First-principles data

InSbO4 (P21/c) | r2SCAN | compression modulus: 178 GPa
Mn₄FeSb₄ (C2/m, no. 12) | r2SCAN | compression modulus: 45 GPa
RuIrZnSn (F4̄3m, no. 216) | r2SCAN | compression modulus: 217 GPa
Cu₂NiSiO₅ (C2/m, no. 12) | r2SCAN+U | compression modulus: 132 GPa
Sc₂InC (P6₃/mmc, no. 194) | r2SCAN+rVV10 | compression modulus: 93 GPa
NH4KC2O4·H2O (P-1) | r2SCAN+rVV10 | compression modulus: 26 GPa
ZrSnO₄ (Pc, no. 7) | r2SCAN | compression modulus: 186 GPa
SrCaCuSb₂ (Cmc2₁, no. 36) | r2SCAN+rVV10 | compression modulus: 43 GPa
Pd₂Zn (I4/mmm, no. 139) | r2SCAN | compression modulus: 167 GPa
LaFe₄Sb₁₂ (Im3̄, no. 204) | r2SCAN+rVV10 | compression modulus: 79 GPa [experiment: bulk modulus = 88.9 GPa (polycrystal, experimental value quoted from Recknagel et al.)]
SrMgRu₂O₈ (P3̄m1, no. 164) | r2SCAN | compression modulus: 60 GPa
C₁₈H₁₈N₄NiO₆ (P1̄, no. 2) | r2SCAN+rVV10 | compression modulus: 23 GPa
Co₃Ir (Pmm2, no. 25) | r2SCAN | compression modulus: 228 GPa
Ca3AgGa2 (Cmmm) | r2SCAN | compression modulus: 42 GPa
Zr₃Nb₃Ir₂ (Pmm2, no. 25) | PET-OMat-S (machine-learned potential) | compression modulus: 173 GPa
Ti₄AuC₂ (Cmcm, no. 63) | r2SCAN | compression modulus: 191 GPa